Q: What does PBEsol give for AlAuTe4Zn2 in I-42m (same cell size and shape as AgZn2AlTe4)?
A: The frequency of the lowest Γ-point optical mode (negative values denote imaginary frequencies) is 35.33 cm-1.

Task: estimate the r2SCAN result for AgSSeY in Cmm2 (+2.25% axial strain in the [010] direction).
Answer: frequency of the lowest Γ-point optical mode (negative values denote imaginary frequencies) 31.55 cm-1

Q: What does r2SCAN give for RbSnAlF6 in P1 (on the lattice of CsSnAlF6) (remark: doubtful)?
A: The frequency of the lowest Γ-point optical mode (negative values denote imaginary frequencies) is 21.30 cm-1, the direction-averaged optical dielectric constant is 2.211 and the long-wavelength index of refraction (isotropic average) is 1.487.

When unstrained TeO2 (alpha, tetragonal paratellurite, P41212) is measured, the electronic permittivity is 5.38 (single crystal, along c, 300 K, FT-IR reflectance). When unstrained TeO2 (phase not stated) is measured, the refractive index is 2.35 (visible).
Task: estimate the PBEsol result for gamma-tellurium dioxide (shear strain of +1.5% between the [010] and [001] directions).
Answer: frequency of the lowest Γ-point optical mode (negative values denote imaginary frequencies) 56.36 cm-1, direction-averaged optical dielectric constant 5.434 and long-wavelength index of refraction (isotropic average) 2.331